First-principles data

Sb2SiO5 in P21/c was studied in a learned potential, harmonic, at constant volume, on a structure that the potential relaxed and DFT didn't, where its harmonic heat capacity at 298 K by a learned potential equals 140.8 J/(mol K).
LiBF4 in P2_1, monoclinic was studied in a learned potential, harmonic, at constant volume, on a structure that the potential relaxed and DFT didn't, where its harmonic heat capacity at 298 K by a learned potential equals 102.0 J/(mol K).
Within PET-OMAD-S (machine-learned potential), Cd4TeS3 in P-43m is found to have an αV/3 (300 K) of 4.574 10⁻⁶/K, a Gruneisen gamma at 300 K of 0.507, a Cp at 300 K of 188.56 J/(mol K) and a standard entropy at 298.15 K of 313.04 J/(mol K).
Li2MnF4 in Aea2, orthorhombic was studied in a learned potential, harmonic, on a structure that the potential relaxed and DFT didn't, where its upper-to-lower edge frequency ratio of the lowest phonon band gap (machine-learning potential, 1 if no gap) equals 1, its zero-point energy from a machine-learned potential equals 57.1 meV atom⁻¹ and its MLIP vibrational entropy S_vib at 298 K equals 149.8 J/(mol K).
MgCN2 in Pnma, orthorhombic was studied in PBEsol, harmonic, where its ratio of upper to lower edge frequency of the lowest phonon band gap (PBEsol, 1 if no gap) equals 1.34, its E_ZPE from PBEsol phonons equals 108.1 meV atom⁻¹, its S_vib (298 K, PBEsol) equals 57.6 J/(mol K) and its harmonic lattice specific heat at 298 K computed with the PBEsol functional equals 64.8 J/(mol K).
Within PET-OMAD, quasi-harmonic to first order, at constant pressure (on a structure that the potential relaxed and DFT didn't), PbCd4HfO8 in P2/m, monoclinic is found to have a molar heat capacity Cp at 300 K using a machine-learning force field of 304 J/(mol K).
Cu in Fm-3m was studied in PET-OMAD-S (machine-learned potential), where its αV/3 (300 K) equals 15.73 10⁻⁶/K, its Gruneisen gamma at 300 K equals 2.081, its Cp at 300 K equals 24.19 J/(mol K) and its standard entropy at 298.15 K equals 31.74 J/(mol K). In the lab, it shows a linear thermal expansion coefficient of 17.7 10⁻⁶/K (fcc, 293 to 573 K), a Grüneisen parameter of 1.96 (fcc), a heat capacity of 24.8 J/(mol K) (fcc, 293 K) and a standard entropy of 33.2 J/(mol K) (298.15 K, evaluated compilation).
Within DFT (PBEsol), fcc Pd is found to have an αV/3 (300 K) of 10.30 10⁻⁶/K, a Gruneisen gamma at 300 K of 2.209, a Cp at 300 K of 25.60 J/(mol K) and a standard entropy at 298.15 K of 35.89 J/(mol K). Experimentally, it has a linear thermal expansion coefficient of 11.1 10⁻⁶/K (mean coefficient), a Grüneisen parameter of 2.23 (fcc, 298 K, from expansion, compressibility and heat capacity), a heat capacity of 25.9 J/(mol K) (273 to 373 K, 99.5% purity) and a standard entropy of 37.61 J/(mol K) (298 K).
Within PET-MAD, harmonic (on a structure that the potential relaxed and DFT didn't), CsAgO in Cmcm, orthorhombic (element: Cs) is found to have an upper-to-lower edge frequency ratio of the lowest phonon band gap (machine-learning potential, 1 if no gap) of 1.1, a zero-point energy from a machine-learned potential of 32.0 meV atom⁻¹, a MLIP vibrational entropy S_vib at 298 K of 124.5 J/(mol K), a harmonic heat capacity at 298 K by a learned potential of 68.1 J/(mol K) and a Cs-projected average phonon frequency ⟨ω⟩ (ML potential) of 59 1/cm.
LaFe2P4 in I4/mmm, tetragonal was studied in PBEsol, harmonic, where its ratio of upper to lower edge frequency of the lowest phonon band gap (PBEsol, 1 if no gap) equals 1.03, its E_ZPE from PBEsol phonons equals 50.6 meV atom⁻¹, its S_vib (298 K, PBEsol) equals 172.2 J/(mol K) and its harmonic lattice specific heat at 298 K computed with the PBEsol functional equals 147.7 J/(mol K).
Within DFT (PBEsol), 3C-SiC (8 GPa) is found to have an αV/3 (300 K) of 1.858 10⁻⁶/K, a Gruneisen gamma at 300 K of 0.644, a Cp at 300 K of 26.32 J/(mol K) and a standard entropy at 298.15 K of 16.488 J/(mol K). In experiments on SiC (3C, F-43m) at ambient pressure, the heat capacity is 27 J/(mol K) (298 K). In experiments on SiC (cubic, F-43m) at ambient pressure, the standard entropy is 16.5 J/(mol K) (298 K). In experiments on SiC (phase not stated) at ambient pressure, the Grüneisen parameter is 0.76 (high-temperature value, thermal expansion). In experiments on SiC (β, F-43m) at ambient pressure, the linear thermal expansion coefficient is 4.7 10⁻⁶/K (single crystal, whisker, supplier's data).
Within PET-OMAD-S (machine-learned potential), NaYS2 in R-3m, rhombohedral (0.5 GPa) is found to have a standard entropy at 298.15 K of 121.20 J/(mol K).
Within a learned potential, harmonic, at constant volume, on a structure that the potential relaxed and DFT didn't, Gd2OsIrH4 in Amm2 (element: H) is found to have a harmonic heat capacity at 298 K by a learned potential of 115.2 J/(mol K).
m-ZrO2 was studied in PET-OMAD-S (machine-learned potential), where its lowest ω_opt(Γ) (< 0 if imaginary) equals 96.46 1/cm, its αV/3 (300 K) equals 5.253 10⁻⁶/K, its Gruneisen gamma at 300 K equals 0.766, its Cp at 300 K equals 57.27 J/(mol K) and its standard entropy at 298.15 K equals 51.30 J/(mol K). As measured, it has a linear thermal expansion coefficient of 8.12 10⁻⁶/K (monoclinic, polycrystal, 293 to 1453 K, transformed cubic single crystal, first cycle), a heat capacity of 13.43 cal/(mol K) (α, monoclinic, single crystal, 298.15 K) and a standard entropy of 50.3 J/(mol K) (baddeleyite, 298 K).
Zn3Al in I4/mmm was studied in r2SCAN+rVV10, harmonic, at constant volume, where its harmonic vibrational heat capacity at 298 K calculated with r2SCAN equals 95.2 J/(mol K).
Pb2SnS3 in P-3m1, trigonal was studied in PET-OMAD-S (machine-learned potential), where its lowest ω_opt(Γ) (< 0 if imaginary) equals 44.84 1/cm, its αV/3 (300 K) equals 28.82 10⁻⁶/K, its basal-plane linear expansion coefficient α⊥ at 300 K equals 31.09 10⁻⁶/K, its linear thermal expansion coefficient parallel to the c axis at 300 K equals 24.28 10⁻⁶/K, its Gruneisen gamma at 300 K equals 2.838 and its Cp at 300 K equals 156.12 J/(mol K).
Within r2SCAN, harmonic, RaPb2F6 in P-3m1, trigonal is found to have a ratio of upper to lower edge energy of the lowest-energy phonon gap with the r2SCAN meta-GGA (taken as 1 if gapless) of 1.18, a phonon zero-point energy computed with the r2SCAN functional of 28.4 meV atom⁻¹ and a vib. entropy (298 K, r2SCAN) of 342.9 J/(mol K).
RbCuSe in Cmcm (element: Cu) was studied in PET-OMAD, harmonic (on a structure that the potential relaxed and DFT didn't), where its upper-to-lower edge frequency ratio of the lowest phonon band gap (machine-learning potential, 1 if no gap) equals 1.08, its zero-point energy from a machine-learned potential equals 20.3 meV atom⁻¹, its MLIP vibrational entropy S_vib at 298 K equals 142.5 J/(mol K), its harmonic heat capacity at 298 K by a learned potential equals 72.3 J/(mol K), its Cu-projected average phonon frequency ⟨ω⟩ (ML potential) equals 144 1/cm and its single-axis rms vibrational amplitude of copper at 298 K with a machine learning interatomic potential equals 0.160 Å.
Within DFT (PBEsol), wurtzite CdTe is found to have a lowest ω_opt(Γ) (< 0 if imaginary) of 27.06 1/cm, an αV/3 (300 K) of 4.696 10⁻⁶/K, a basal-plane linear expansion coefficient α⊥ at 300 K of 4.664 10⁻⁶/K, a linear thermal expansion coefficient parallel to the c axis at 300 K of 4.762 10⁻⁶/K, a Gruneisen gamma at 300 K of 0.496 and a Cp at 300 K of 48.80 J/(mol K). Measurements on CdTe (F-43m) find a linear thermal expansion coefficient of 4.9 10⁻⁶/K (300 K), a linear thermal expansion coefficient of 5 10⁻⁶/K (300 K), a Grüneisen parameter of -0.85 (limit T to 0 K, from thermal data) and a heat capacity of 50.2 J/(mol K) (298 K, experimental value from handbooks). Measurements on CdTe (zincblende, F-43m) find a linear thermal expansion coefficient of 4.9 10⁻⁶/K (average).
Within PET-OMAD-S (machine-learned potential), TiSi3C4 in P3m1, trigonal is found to have a lowest ω_opt(Γ) (< 0 if imaginary) of 115.8 1/cm, an αV/3 (300 K) of 2.322 10⁻⁶/K, a basal-plane linear expansion coefficient α⊥ at 300 K of 1.864 10⁻⁶/K, a linear thermal expansion coefficient parallel to the c axis at 300 K of 3.239 10⁻⁶/K, a Gruneisen gamma at 300 K of 0.598 and a Cp at 300 K of 120.32 J/(mol K).
Within PBEsol, harmonic, at constant volume, La2O2(C4O4) in C2/m, monoclinic is found to have a harmonic lattice specific heat at 298 K computed with the PBEsol functional of 196 J/(mol K).
HgZnSeTe in Pmm2 was studied in DFT (PBEsol), where its lowest ω_opt(Γ) (< 0 if imaginary) equals 27.22 1/cm, its αV/3 (300 K) equals 6.540 10⁻⁶/K, its Gruneisen gamma at 300 K equals 0.705, its Cp at 300 K equals 97.08 J/(mol K) and its standard entropy at 298.15 K equals 181.56 J/(mol K).
Within a learned potential, harmonic, on a structure that the potential relaxed and DFT didn't, Cd(IO3)2 in P2_1, monoclinic is found to have an upper-to-lower edge frequency ratio of the lowest phonon band gap (machine-learning potential, 1 if no gap) of 1.18, a zero-point energy from a machine-learned potential of 62.9 meV atom⁻¹ and a MLIP vibrational entropy S_vib at 298 K of 221.4 J/(mol K).
Within DFT (PBEsol), hexagonal close-packed Li is found to have an αV/3 (300 K) of 36.32 10⁻⁶/K, a Gruneisen gamma at 300 K of 0.787, a Cp at 300 K of 23.47 J/(mol K) and a standard entropy at 298.15 K of 26.78 J/(mol K). When Li (Im-3m) is measured, the linear thermal expansion coefficient is 45 10⁻⁶/K (298 K), the Grüneisen parameter is 0.81 and the heat capacity is 24.77 J/(mol K) (298.15 K). When Li (bcc, Im-3m) is measured, the standard entropy is 28 J/(mol K) (298 K).